DFT results

We ran r2SCAN meta-GGA on Ho2O2(SO4) (C2/c) and found that its rms displacement along one axis at 298 K (Ho) is 0.069 Å, its rms displacement along one axis at 298 K (S) is 0.068 Å and its rms displacement along one axis at 298 K (O) is 0.088 Å.
We ran r2SCAN+rVV10 on Sc5PTe5 (C2/m) and found that its mean Bader basin volume (Sc) is 11.8 Å³, its mean Bader basin volume (P) is 30.7 Å³ and its mean Bader basin volume (Te) is 38.5 Å³.
When R3m MoS2(0001) on F-43m AlP(110) is calculated with r2SCAN+rVV10, the work of separation is 0.250 J/m², the shortest distance across is 3.31 Å and the interface dipole is 0.0690 eV.
We ran r2SCAN meta-GGA on ordered In0.5Al0.5F3 (R-3) (at 600 K) and found that its cubic forces at classical thermal displacements percent of harmonic is 24, its four phonon percent of heat carrying phonons scattering is 17 and its tunnelling percent of conductivity is 15.
When Ca2Au5Ga2 (P4/mmm) is calculated with r2SCAN meta-GGA, the mean Bader charge (Ca) is 1.46 e, the mean Bader charge (Au) is -0.70 e and the mean Bader charge (Ga) is 0.29 e.
We ran r2SCAN meta-GGA on CeNi4PdH7 (F-43m) and found that its states at the Fermi level is 0.22 per eV per atom.
When LaMg3Al8 (P3m1) is calculated with r2SCAN meta-GGA, the bulk modulus is 68 GPa.
When Sr3Ag4Si2 (C2/m) is calculated with r2SCAN meta-GGA, the interband ε2 (3 eV) is 4.1 and the interband ε2 (5 eV) is 4.4.
We ran HSE06 hybrid DFT on BaNi2In8O15 (Cmc2_1) and found that its calculated least direct gap is 2.80 eV.
When Co(PO4)(OH) (P-1) is calculated with r2SCAN+U shifted to the HSE06 gap, the calculated onset above band gap is 0.16 eV, the onset of direct absorption at 10 per μm is 2.33 eV, the direct absorption at 589 nm is 0.020 per μm and the efficiency of an ideal solar cell 0.5 μm thick by direct absorption is 17.3 %.
When Nb6MnRu (I4/mmm) is calculated with r2SCAN with spin–orbit coupling, the orbital moments (spins along c, Ru) is 0.015 μB and the orbital moments (spins along a, Ru) is 0.009 μB.
When H_i in SrSc2(SeO3)4 (P-1) is calculated with r2SCAN with HSE06 band edges, the zero phonon line (hole capture at charge -1) is 3.05 eV, the relaxation energy (hole capture at charge -1) is 1.47 eV, the mean phonon energy (hole capture at charge -1) is 47 meV, the lower bound on the Huang Rhys factor (hole capture at charge -1) is 31.3, the classical barrier to nonradiative capture (hole capture at charge -1) is 0.42 eV and the emission peak if radiative (hole capture at charge -1) is 1.58 eV.
We ran r2SCAN meta-GGA on ScZrPTe (R3m) and found that its calculated band gap is 0.00 eV.
We ran r2SCAN meta-GGA on MgNi2RhN (P4/mmm) and found that its shear modulus is 65.1 GPa, its Young's modulus is 176 GPa, its Poisson ratio is 0.35, its density is 7.41 g/cm³, its hydrostatic bulk modulus is 196 GPa and its universal anisotropy index is 0.34.
When Al3N2As (Cmc2_1) is calculated with TM, the hole mass (harmonic mean over directions) is 0.913 m_e.
We ran r2SCAN meta-GGA on Ba2AgGa7(111) (P-4m2) and found that its surface energy is 0.79 J/m².
We ran r2SCAN+rVV10 on BaGd2ZnO5 (Pnma) and found that its volume is 14.1 Å³ per atom. In the lab, BaGd2ZnO5 (Pnma) shows a volume of 14.36 Å³/atom (diffraction).
When NiPdAl2 (P4/mmm) is calculated with r2SCAN meta-GGA, the elastic constant (C11) is 229 GPa, the elastic constant (C12) is 141 GPa, the elastic constant (C13) is 152 GPa, the elastic constant (C33) is 217 GPa, the elastic constant (C44) is 109 GPa and the elastic constant (C66) is 107 GPa.
When Li2Mn3O7 (P-1) is calculated with HSE06 hybrid DFT, the calculated band gap is 3.56 eV.
When CrTiO4 (P2/c) is calculated with r2SCAN+U, the mean Bader charge (Cr) is 2.11 e, the mean Bader charge (Ti) is 2.40 e and the mean Bader charge (O) is -1.13 e.
When Ba8NiAu3 (C222) is calculated with r2SCAN meta-GGA, the volume is 48.4 Å³ per atom.
When BiMgCrO5 (P2_1/c) is calculated with r2SCAN+U, the calculated band gap is 0.30 eV.
We ran r2SCAN meta-GGA on Cu2HgMnSe4 (I-42m) and found that its nearest neighbours (Cu–Se) is 2.39 Å, its nearest neighbours (Mn–Se) is 2.44 Å and its nearest neighbours (Hg–Se) is 2.67 Å.
We ran GGA-PBEsol on MgZnSe2 (P4/mmm) (remark: without LO-TO splitting) and found that its top optical phonon is 238 cm⁻¹.